First-principles data

the thorium beryllium hydride ThBe₂H₂ [P3̄m1] was studied in r2SCAN meta-GGA, where its ρ_ph(300 K) along the best-conducting direction (r2SCAN) equals 15.50 micro-ohm cm, its ρ_max/ρ_min over crystal directions in r2SCAN equals 1.68, its r2SCAN electron-phonon resistivity at 77 K in the Ziman approximation equals 1.71 micro-ohm cm, its phonon-limited (1/ρ)(dρ/dT) at T = 300 K equals 0.49 % per K, its τ_Drude (300 K, r2SCAN) equals 50.7 fs and its Drude plasma frequency calculated with r2SCAN equals 2.13 eV.
When BiPO4 (P21/m) is measured, the volume is 13.44 Å³/atom (diffraction). Within r2SCAN meta-GGA, BiPO₄ (bismuth(III) phosphate) [Pbcn] is found to have a mean atomic volume of 12.2 Å³ per atom.